Simulation summary

Task: estimate the DFT-r2SCAN result for a (0001) slab of hexagonal N2 Pb1 Ti3 [P63/mmc, No. 194].
Answer: surface energy 0.76 J/m²

Task: estimate the r2SCAN+rVV10 result for monoclinic C6H6Br2Cl2CuN4 [P21/c, No. 14].
Answer: electron mass (at 7° from [101]) 3.0 m_e, electron mass (at 25° from a) 11 m_e and electron mass (along b) 36 m_e

Q: What does r2SCAN with HSE06 band edges give for a S antisite on the Si site in HP2-silicon disulfide (Wyckoff site 4e at 0.2, 0.13, 0.66, growth conditions giving the lowest defect formation energy)?
A: The formation energy with Fermi level at valence band top (charge +2) is 0.13 eV, the formation energy with Fermi level at valence band top (charge +1) is 1.13 eV, the formation energy with Fermi level at valence band top (charge 0) is 2.28 eV, the formation energy with Fermi level at valence band top (charge -1) is 4.62 eV and the formation energy with Fermi level at valence band top (charge -2) is 7.31 eV.

Q: What does DFT-r2SCAN give for a (100) slab of cubic C1 Cr3 Fe1 Ni1 Si1 [F-43m, No. 216]?
A: The surface energy is 2.65 J/m².

Q: What does DFT-r2SCAN give for trigonal Cu2 Rh1 Sc1 [P3, No. 143]?
A: The net magnetic moment is 0.00 μB per atom.

Q: What does DFT-r2SCAN give for tetragonal Hg2 I2 Pb1 S2 [P4/mbm, No. 127]?
A: The r2SCAN gap without the coupling is 1.83 eV.

Q: What does DFT-r2SCAN give for SrGeN2 [Pbca]?
A: The mean Bader charge (Sr) is 1.50 e, the mean Bader charge (Ge) is 1.99 e and the mean Bader charge (N) is -1.75 e.

Q: What does r2SCAN with spin–orbit coupling give for antiperovskite Y3InC (remark: The undoped crystal's own electrons and holes change the coefficient by 10 μV/K or more up to 10²⁰ per cm³ at 300 K, up to 10²⁰ at 600 K and up to 10²¹ at 900 K, and the second set's often at heavier doping and lower temperature too. Those values, of which some even have their sign reversed, hang on the overlap, and on giving electrons and holes the same relaxation time. r2SCAN can close a real gap. HSE06 gives these bands no gap)?
A: The undoped Seebeck coefficient with scattering by density of states (300 K) is 14 μV/K, the undoped Seebeck coefficient with scattering by density of states (600 K) is 2 μV/K and the undoped Seebeck coefficient with scattering by density of states (900 K) is -13 μV/K.

Q: What does r2SCAN+rVV10+SOC give for tetragonal P1 Pd5 Sn1 [P4/mmm, No. 123]?
A: The formation energy is -0.57 eV per atom.

Q: What does r2SCAN+rVV10 give for orthorhombic H4 Pd1 Sr1 [Immm, No. 71]?
A: The hole mass (harmonic mean over directions) is 0.711 m_e.

Task: estimate the r2SCAN with spin–orbit coupling result for monoclinic Ba2 K3 O6 Ru1 [C2/m, No. 12].
Answer: magnetic anisotropy constant 0.28 MJ/m³ and magnetic anisotropy energy 0.37 meV per magnetic atom

Task: estimate the DFT-PBEsol result for CdIn2SnO6 [R-3].
Answer: lowest optical phonon at the zone centre (negative if imaginary) 84.81 cm⁻¹

Q: What does DFT-r2SCAN give for tetragonal Al2 O6 Te1 [P42/mnm, No. 136]?
A: The distance to the next valence band is 0.50 eV.

Q: What does DFT-r2SCAN give for trigonal Al6 Cu3 Ni1 [P3m1, No. 156]?
A: The formation energy is -0.33 eV per atom.

Q: What does DFT (LDA) give for tetragonal ZrTe (zirconium monotelluride) [P4/nmm, No. 129] ((001) plane strained biaxially by +1.2%)?
A: The volume is 23.6 Å³ per atom.
Experimentally, unstrained ZrTe (P-6m2) has a volume of 23.63 Å³/atom (diffraction).

Task: estimate the r2SCAN+rVV10 result for AlP(110) [F-43m] covered by Pt(110) [Fm-3m] (remark: this method failed a lab check: work of separation).
Answer: work of separation 3.48 J/m²

Q: What does DFT-HSE06 give for hexagonal Ga5 Ir1 Ti3 [P-62m, No. 189]?
A: The formation energy is -0.55 eV per atom.

Task: estimate the DFT-r2SCAN result for hexagonal Cu4 Sc3 Si2 [P-62m, No. 189].
Answer: electrons per atom (filled shells, Sc 3d) 1.9, band centre from the Fermi level (filled shells, Sc 3d) -1.97 eV, electrons per atom (filled shells, Cu 3d) 9.7, band centre from the Fermi level (filled shells, Cu 3d) -3.16 eV, electrons per atom (filled shells, Si 3p) 3.5 and band centre from the Fermi level (filled shells, Si 3p) -2.66 eV

Q: What does DFT-r2SCAN give for monoclinic C1 Ge4 Sn1 [Cm, No. 8]?
A: The volume is 20.4 Å³ per atom.

Task: estimate the r2SCAN+rVV10 result for tetragonal ordered InSb0.5As0.5 [P-4m2, No. 115].
Answer: volume 31.3 Å³ per atom

Task: estimate the r2SCAN+U result for monoclinic Sr2NiWO6 (strontium nickel tungstate) [C2/m, No. 12] (remark: has imaginary modes; without LO-TO splitting).
Answer: highest zone-center phonon frequency 853 cm⁻¹
In experiments on Sr2NiWO6 (I4/m), the highest zone-centre phonon is 850 cm⁻¹ (powder, Raman).

Q: What does vdW-DF3-opt1 give for cubic ordered Si0.75Sn0.25 [Pm-3m, No. 221]?
A: The calculated band gap is 0.00 eV.

Q: What does DFT-r2SCAN give for orthorhombic O20 Sn7 Ti3 [Cmmm, No. 65]?
A: The electron density of states mass is 1.8 m_e, the effective density of conduction states at 300 K is 6.2e+19 per cm³, the distance to the next conduction band is 0.21 eV, the hole mass is 1.9 m_e, the hole density of states mass is 1.7 m_e and the effective density of valence states at 300 K is 5.5e+19 per cm³.

Q: What does DFT-HSE06 give for the (001) surface of AlCl3 [C2/m] (ending in 3 Cl over 2 Al, from the bulk band edges)?
A: The surface electron affinity is 2.09 eV.